First-principles data

compound & space group & functional & mean atomic volume [Å^3/atom] & measured \\
\hline
AuTeBr$_{8}$ & #2 & r²SCAN+rVV10 & 32.5 & volume = 33.77 Å³/atom (diffraction) \\